- Ba3Th2PuN6 (C2/m): DFT (r2SCAN) mean net atomic charge of Ba from Bader analysis 1.32 e, mean net atomic charge of Th from Bader analysis 2.35 e, mean net atomic charge of Pu from Bader analysis 2.03 e, mean net atomic charge of N from Bader analysis -1.78 e
- KYHgS₃ (potassium yttrium mercury sulfide) (No. 63): r2SCAN+rVV10 me* along c 0.30 m_0, me* along a 0.33 m_0, effective mass of electrons along the crystallographic b axis 0.54 m_0
- intermetallic TaPd₅Al₂ (No. 139): DFT (r2SCAN) magnitude of the spin contribution to the tantalum magnetic moment in the presence of SOC 0.15 Bohr magnetons, total spin moment (SOC included) 0.26 μB per formula unit
- BaRu₂Xe₅F₂₂ (No. 69): DFT (r2SCAN) onset of opposite-spin states below the top of the valence band 0.22 eV, energy separation between the spin-up and spin-down conduction band minima 1.12 eV
- intermetallic TiNb₂Mo₄Al (No. 166), (101̄0)-oriented surface, slab thickness = 3.9 Å: PET-OMat-S (machine-learned potential) γ_surf 2.26 J/m2
- Cd4Sn3S7 (Imm2), on the lattice of Pb4Sn3S7: hybrid DFT (HSE06) (remark: doubtful: a control may not isolate what it is meant to, or may not be quite as described) theoretical band gap Eg 0.76 eV
- amorphous CaTiO₃/4H-SiC stack: r2SCAN with hybrid band edges (remark: a learned potential made the glass; this method failed a lab check: barrier for electrons) ΔEc (CaTiO₃ relative to 4H-SiC) -0.141 eV
- BaGa₂As₂O₇ (No. 155): Boltzmann equation in the hybrid HSE06 mean ratio of phonon linewidth to phonon frequency at 300 K from the Boltzmann equation with HSE06 force constants 28.01 %
- NiNpF6 (Fm-3m): r2SCAN+U saturation magnetisation μ_0M_s 0.40 T
- Cs2W2O7 (P21/c): DFT (r2SCAN) convex hull distance ΔE_hull 12 meV atom⁻¹, energy of cohesion 5.76 eV/atom, ρ 6.60 g/cm3, E_form (SOC) -2.371 eV/atom
- Sc₂PtS (scandium platinum sulfide) (No. 63): DFT (r2SCAN) unscreened plasma frequency 3.87 eV, √⟨v_F²⟩ 4.67 ×10⁵ m/s, ρ0λ product 17.2 ×10⁻¹⁶ Ω m², smallest principal plasma frequency 1.71 eV, largest principal plasma frequency 4.69 eV, ρ × λ (best axis) 12.3 ×10⁻¹⁶ Ω m²
- C6H8IN3O2 (P-1): r2SCAN+rVV10 mean atomic volume 10.5 Å^3/atom [expt.: volume 11.45 Å³/atom (298 K, diffraction)]
- RbBiBeS₃ (rubidium bismuth beryllium sulfide) (No. 11): r2SCAN+rVV10 mean atomic volume 26.5 Å^3/atom
- orthorhombic vanadium pentoxide (No. 59): r2SCAN+rVV10 elastic shear modulus 39.7 GPa, Young's modulus 102 GPa, lateral contraction ratio ν 0.28, ρ 3.50 g/cm3, B 47.4 GPa, universal anisotropy index (5G_V/GR + KV/KR − 6) 3.0 [expt.: density 3.36 g/cm³ (shcherbinaite, synthetic), bulk modulus 50 GPa]
- intermetallic VCrCoIr (No. 47): DFT (r2SCAN) (remark: metallic, and in good metals electrons carry most of the heat) B/G ratio 2.20, longitudinal sound velocity vL 5.49 km/s, transverse elastic wave velocity vt 2.92 km/s, average sound velocity 3.26 km/s, Debye temperature θD 414 K, minimum lattice thermal conductivity 1.1 W/(m·K)
- Ta₃Nb₂C₄N (No. 12): DFT (r2SCAN) formation energy -0.78 eV/atom
- Rb₂HgZrCl₆ (rubidium mercury zirconium chloride) (No. 148): r2SCAN+rVV10 average Bader volume of Rb 29.7 Å^3, average Bader volume of Hg 40.1 Å^3, average Bader volume of Zr 11.6 Å^3, average Bader volume of Cl 32.9 Å^3
- hexagonal close-packed zinc, without spin polarization: DFT (r2SCAN) mean atomic volume 14.4 Å^3/atom [expt.: Zn (P63/mmc): volume 15.21 Å³/atom (diffraction)]
- YPt₂B (yttrium platinum boride) (No. 180), (101̄0)-oriented surface, top layer half a layer of YB, then 2 Pt: DFT (r2SCAN) outward relaxation of surface Y atoms relative to the slab center -0.24 Å, outward relaxation of surface B atoms relative to the slab center -0.18 Å
- Ba₂RhOF₆ (No. 9): DFT (r2SCAN) average second-order on-site IFC of Ba atoms 99 N/m, average second-order on-site IFC of Rh atoms 621 N/m, average second-order on-site IFC of O atoms 227 N/m, average second-order on-site IFC of F atoms 100 N/m
- I4/mmm CaO₂(001)/P4/nmm WO₃(001) heterojunction: r2SCAN+rVV10 with HSE06 band edges valence-band offset (CaO₂ minus WO₃) 0.856 eV, conduction-band offset (CaO₂ minus WO₃) 4.30 eV
- quartz (silica) (No. 154), complex formed by oxygen-site carbon and a sodium interstitial: PBE0 acceptor ionization energy (0/-1) 4.74 eV
- Cs2SnI6 (Fm-3m): r2SCAN+rVV10 formation energy -1.08 eV/atom
- intermetallic Hf₆ZnBi₂ (No. 189): DFT (r2SCAN) single-crystal elastic constant C11 202 GPa, single-crystal elastic constant C12 87.5 GPa, single-crystal elastic constant C13 77.5 GPa, single-crystal elastic constant C33 159 GPa, single-crystal elastic constant C44 71.6 GPa